| compound | unit cell volume [Å³], measured |
|---|---|
| LaOCl (PbFCl type, P4/nmm, 6 atoms per cell, 640 K, X-ray powder diffraction) | 118.5 |
| C8H16Au2N8O8Zn (P-1, 43 atoms per cell, 293 K, diffraction) | 540.9 |
| Sn15Os3O14 (Cm, Z = 2, 293 K, diffraction) | 1079 |
| NaVO2 (α-NaFeO2 type, R-3m, hexagonal axes, Z = 3, approximate, recalculated lattice parameters) | 126.1 |
| YFe6Ge6 (Cmcm, 52 atoms per cell, single crystal, 250 K, single-crystal X-ray diffraction) | 733.4 |
| Rb3Au7 (Cmmm, 20 atoms per cell, diffraction) | 537.7 |
| PrRh2Si2 (ThCr2Si2-type body-centred tetragonal, I4/mmm, 10 atoms per cell, single crystal, powder x-ray diffraction) | 168.7 |
| BaTiO3 (Amm2, 10 atoms per cell, diffraction) | 128.7 |
| Si3W5 (Si3W5 type, I4/mcm, Z = 4) | 458.1 |
| K2Hg3S3O10 (Pnma, Z = 4, 298 K, diffraction) | 1186 |
| V6Ni16Si7 (G phase, Mg6Mn23 type, Fm-3m, Z = 4) | 1379 |
| Ba2InReO6 (Fm-3m, 40 atoms per cell) | 563.2 |
| AlClO (Pmmn, 6 atoms per cell, diffraction) | 100.2 |
| CrN2 (P63/mmc, Z = 2, synchrotron X-ray diffraction at 0.1 MPa) | 48.13 |
| PbO (P4/nmm, Z = 2, diffraction) | 78.56 |
| NaAlSiO4 (nepheline (β, hexagonal), P63, Z = 8) | 725.7 |
| V2H10Se2O13 (C2/c, 108 atoms per cell, 120 K, diffraction) | 1116 |
| K2Pb(SO4)2 (trigonal, R-3m, hexagonal axes, Z = 3, powder) | 546 |
| PbSc3B (antiperovskite, Pm-3m, 5 atoms per cell) | 98.74 |
| Co2SiO4 (Pnma, Z = 4, 2 K, diffraction) | 294.3 |
| GeV4S8 (cubic lacunar spinel, F-43m, Z = 4, 300 K, synchrotron powder XRD) | 900.7 |
| Co21Mo2B6 (Cr23C6 type (tau), Fm-3m, Z = 4) | 1159 |
| Nb3Rh (A15, Pm-3n, Z = 2) | 133.8 |
| Ag2O (Pn-3m, Z = 2, diffraction) | 107.9 |